DFT results

argon (space group P6₃/mmc, hexagonal), at 8 GPa by rVV10 -> average volume per atom 22.9 Å^3/atom
Be₂ZnS₃ (space group Imm2, orthorhombic) by r2SCAN -> average volume per atom 16.0 Å^3/atom
TiGeSb (space group P4/nmm, tetragonal) by r2SCAN -> average volume per atom 18.8 Å^3/atom [experimental value: volume 18.76 Å³/atom (295 K, diffraction)]
Au₃B₇O₁₃Cl (space group F-43c, cubic) by r2SCAN -> average volume per atom 9.9 Å^3/atom
2H-tungsten disulfide (space group P6₃/mmc, hexagonal) by BEEF-vdW -> average volume per atom 19.6 Å^3/atom [experimental value: volume 17.68 Å³/atom (diffraction)]
CoO(OH) (space group R3m), no spin by r2SCAN+U -> average volume per atom 7.7 Å^3/atom [experimental value: CoO(OH) (P63/mmc): volume 7.77 Å³/atom (diffraction)]
Ni₆Fe₅Ge (space group Immm, orthorhombic) by r2SCAN -> average volume per atom 11.3 Å^3/atom
AuRhZr (space group I4mm, tetragonal) by PBEsol -> average volume per atom 17.2 Å^3/atom
AuAg (space group Pmma, orthorhombic), 3 + 3 superlattice by EAM (force field) -> average volume per atom 17.0 Å^3/atom
GaSc (space group Pm-3m, cubic) by r2SCAN+rVV10 -> average volume per atom 18.4 Å^3/atom [experimental value: GaSc (Cmcm): volume 19.98 Å³/atom (diffraction)]
MgNbZn2 (space group P4/mmm) by PBEsol -> average volume per atom 16.0 Å^3/atom
Ti₆O (space group P-31m, trigonal), +2% uniaxial strain along [11-20] by HSE06 -> average volume per atom 15.2 Å^3/atom [experimental value: unstrained Ti6O (P-31m): volume 15.43 Å³/atom (diffraction)]
osmium tetraboride (space group P4₂/nmc, tetragonal) by HSE06 -> average volume per atom 7.8 Å^3/atom
Al₃In₃NP₅ (space group P3m1, trigonal), at 3 GPa by GFN1-xTB (tight binding) -> average volume per atom 21.5 Å^3/atom
TaHfGe (space group I4/mmm, tetragonal) by r2SCAN -> average volume per atom 18.2 Å^3/atom
Th₃Mn₂N₆ (space group I4/mmm, tetragonal) by r2SCAN -> average volume per atom 13.2 Å^3/atom
Cr₂VGe (space group Fm-3m, cubic) by r2SCAN -> average volume per atom 13.0 Å^3/atom
Gd₂SrO₄ (space group Pnma, orthorhombic) by r2SCAN -> average volume per atom 15.1 Å^3/atom [experimental value: volume 15.12 Å³/atom (diffraction)]
Sn₂CdPbBr₈ (space group P2/m, monoclinic) by r2SCAN+rVV10 -> average volume per atom 33.3 Å^3/atom
Al₂Ga₂Co₃ (space group R-3m, rhombohedral) by PBEsol -> average volume per atom 12.6 Å^3/atom
IrCoLa (space group Imma, orthorhombic), at 5 GPa by MACE-MPA-0 (machine-learned potential) -> average volume per atom 17.4 Å^3/atom
SnAl₂ZnO₆ (space group R3, rhombohedral), R3 order with 100% unlike pairs by SevenNet-l3i5 (machine-learned potential) -> average volume per atom 10.1 Å^3/atom
Nb₃Ti₃Si₄ (space group Amm2, orthorhombic) by r2SCAN -> average volume per atom 15.4 Å^3/atom
Zn₂LaMg₂ (space group I4/mmm, tetragonal), -3% biaxial strain in the (110) plane by r2SCAN+SOC -> average volume per atom 22.1 Å^3/atom